Simulation summary

## LaScOSe₂ in P4/nmm, tetragonal
PBE0 results
calculated band gap Eg: 1.6 eV

## Sc₃Au₄Al₇ in C2/m, monoclinic
DFT-r2SCAN results
bulk modulus B: 114 GPa

## Sc15Hf6Hg4Cd2B36 in C2/m, (001) surface
DFT-r2SCAN results
vacuum work function: 4.3 eV

## TaNi₇ in Fm-3m, cubic, +1.5% uniaxial strain along [110]
DFT-PBEsol results
crystallographic density Dx: 10.93 g/cm^3
mean nearest-neighbour distance: 2.507 Å
smallest first-neighbour distance of nickel: 2.507 Å
longest Ni–neighbour distance in the first coordination sphere: 2.547 Å
average lateral strain: -0.468 %

## non-crystalline boron-carbon-nitrogen (60 at.% B, 35 at.% C and 5 at.% N, mass density 2.503 g cm⁻³)
DFT-r2SCAN results
remark: a learned potential made the glass
static dielectric constant: 13.5

## Ca₃SbBr₃ in Pm-3m, cubic
r²SCAN+rVV10 results
energy above the ground-state hull: 0.0 meV per atom
E_coh per atom: 3.92 eV per atom
crystallographic density Dx: 3.58 g/cm^3
SOC-corrected formation energy: -1.936 eV per atom

## HfZr5Rh6 in C2/m
DFT-r2SCAN results
remark: metallic, and in good metals electrons carry most of the heat
Pugh ratio (K/G): 2.97
speed of sound (longitudinal): 5.14 km/s
sound velocity vT (shear mode): 2.48 km/s
average sound velocity: 2.78 km/s
characteristic Debye temperature Θ: 317 K
minimum lattice thermal conductivity: 0.82 W m-1 K-1

## CO₂ (carbon dioxide) in P4₂/mnm, tetragonal, started as P41212
TASK results
calculated band gap Eg: 9.4 eV

## ZnS(110) contacted by Pd
r²SCAN with HSE06 band edges results
remark: this method failed a lab check: a barrier's change between two contacts on one III–V crystal; this method failed a lab check: a barrier's change between two nitrides or other such compounds on Si or Ge
barrier height ΦBn: 1.62 eV
barrier height ΦBp: 1.74 eV
experiment: Pd on ZnS: Schottky barrier for electrons = 1.87 eV (300 K, vacuum cleaved, photoresponse)

## P63/mmc NiSb(10-11) on P4/nmm AgLaOS(102)
r²SCAN+rVV10 with HSE06 band edges results
remark: this method failed a lab check: a barrier's change between two metals on one substrate
barrier height ΦBn: 0.550 eV
barrier height ΦBp: 1.84 eV

## HfRuGa2 in P21/m
DFT-r2SCAN results
CIE L*: 76
a* coordinate in CIELAB color space: -1
b*: 2
CIELAB chroma C*: 2

## Ga(010) on top of YF₃(010)
r²SCAN+rVV10 results
remark: this method failed a lab check: a work of adhesion's change between two substrates
separation work: 0.230 J m⁻²
work of adhesion Wad (at most 2γ_metal): 0.234 J m⁻²

## MnAl₂Si in P2₁/c, monoclinic
DFT-r2SCAN results
bulk modulus B: 130 GPa

## BeSiAsP in I2₁2₁2₁, orthorhombic, Al substitutional on Be, in the growth that favours it most
r²SCAN with HSE06 band edges results
defect formation energy at the valence band maximum (q = +1): -0.40 eV
defect formation energy at the valence band maximum (q = 0): 1.08 eV

## half-Heusler ScPdBi
PET-OMAD-S (machine-learned potential) results
ΔEf: -0.9 eV per atom

## Nb₅Si₃(110) on YAlO₃(100)
r²SCAN+rVV10 results
shortest interfacial contact distance: 1.97 Å
interfacial dipole: 0.805 eV

## PbZrO₃ (lead(II) zirconate) in Pbam, orthorhombic
DFT-r2SCAN results
mean αL (1000 K): 7.5 ×10⁻⁶ K⁻¹

## TiSi2O6 in P42/mnm
DFT-r2SCAN results
lattice contribution to the thermal conductivity along a at 300 K (Boltzmann transport, r2SCAN functional): 14.05 W m-1 K-1
b-axis κl at T = 300 K obtained by solving the BTE with the r²SCAN functional: 14.05 W m-1 K-1
lattice thermal conductivity κL in the c direction at 300 K from the phonon BTE with the r2SCAN functional: 16.82 W m-1 K-1
r2SCAN BTE mean free path Λ50 at 50% thermal conductivity accumulation at 300 K: 18.9 nm
lattice contribution to the thermal conductivity at 300 K (directional average, single isotope per element, r2SCAN + BTE): 15.12 W m-1 K-1
proportion of heat-carrying phonon scattering due to four-phonon interactions in an r2SCAN BTE calculation at 300 K: 4.6 %

## Mg₃Ag in Pmmn, orthorhombic
DFT-r2SCAN results
Im ε_inter at ħω = 3 eV: 4.9
Im ε_inter at ħω = 5 eV: 0.98

## B2 YMg in Pm-3m, cubic
revTPSS results
average volume per atom: 27 Å³/atom
experiment: volume = 27.20 Å³/atom (diffraction)

## Pd₈As₂S in C2/m, monoclinic
DFT-r2SCAN results
Im ε_inter at ħω = 3 eV: 13
Im ε_inter at ħω = 5 eV: 6.2

## Ba₂Ir₃Al₉ in C2/c, monoclinic
DFT-r2SCAN results
PDOS(EF) of barium 5d orbitals per eV per atom of Ba: 0.48
PDOS(EF) of iridium 5d orbitals per eV per atom of Ir: 0.29
PDOS(EF) of aluminum 3p orbitals per eV per atom of Al: 0.27

## Ta2Rh2InSb in I-42d
DFT-r2SCAN results
ΔEf: -0.5 eV per atom

## half-Heusler HfRhAs in F-43m, cubic
DFT (LDA) results
calculated largest energy gap near the Fermi level: 0.506 eV
calculated HOMO-LUMO energy gap ΔEHL: 0.506 eV

## ZnAl₅S₈ in I-4m2, tetragonal, neutral Zn on the S site (next to 3 Al and 1 Zn), 28-atom cell
DFT-r2SCAN results
mean density of states in a window of roughly ±0.4 eV centred on EF: 0.172 states/eV per atom

## Ca₂CeThP₄ in P2/m, monoclinic
r²SCAN+rVV10 shifted to the HSE06 gap results
refractive index at 8° from [001] at a wavelength of 589 nm: 3.08
index of refraction for b-polarized light (589 nm): 3.19
589 nm index of refraction with vibration direction approximately normal to (100): 3.13

## MgInAlTe₄ in I-4, tetragonal, In vacancy
r²SCAN+rVV10 with HSE06 band edges results
remark: further charges may be stable
charge-state transition level (3−/2−) referenced to the VBM: 1.80 eV
charge-state transition level (3−/2−) under the CBM: 0.38 eV

## Tl₂Ca₂HfTa₂O₁₀ in P2₁/c, monoclinic
DFT-r2SCAN results
bulk modulus B: 54 GPa

## ErIr₂Si₂ in I4/mmm, tetragonal
DFT-r2SCAN results
remark: metallic, and in good metals electrons carry most of the heat
Pugh ratio (K/G): 1.70
speed of sound (longitudinal): 5.27 km/s
sound velocity vT (shear mode): 3.03 km/s
average sound velocity: 3.36 km/s
characteristic Debye temperature Θ: 396 K
minimum lattice thermal conductivity: 0.99 W m-1 K-1

## Cu2ZrTe3 in C2/m, Zr on Cu's site, site 4i at 0.05 0 0.15
r²SCAN+rVV10 with HSE06 band edges results
remark: further charges may be stable
no. of unpaired e⁻ (charge +1): 2

## HoNiSb(110)/TbNiSb(110)
r²SCAN+rVV10 with HSE06 band edges results
remark: 4f levels left out
valence band offset of the film with respect to the substrate: 0.05 eV
conduction band offset of the film with respect to the substrate: 0.01 eV

## ErBi₂O₄Cl in P4/mmm, tetragonal
DFT-r2SCAN results
average LO phonon energy: 48 meV